Computed values

Compound  Space group  Case  Theory  Volume per atom [Å³/atom]  lab value
YTiF7  P21/c  -  r2SCAN meta-GGA  13.7  -
Li2ZnGaAlS5  C2  -  r²SCAN+rVV10  19.5  -
FeNiAu  Imm2  -  r2SCAN meta-GGA  13.5  -
TlTeS  P1  -  r²SCAN+SOC  31.7  -
LaYAl2O6  Imm2  3 GPa  SevenNet-0 (machine-learned potential)  10.6  -
Ca5Sb3  P63/mcm  -  r²SCAN+rVV10  30.5  volume 31.02 Å³/atom (diffraction)
hexagonal Laves phase GdOs2  -  -  r2SCAN meta-GGA  18.1  volume 18.05 Å³/atom (diffraction)
rock-salt SrS  -  -  MS2  27.3  volume 27.26 Å³/atom (diffraction)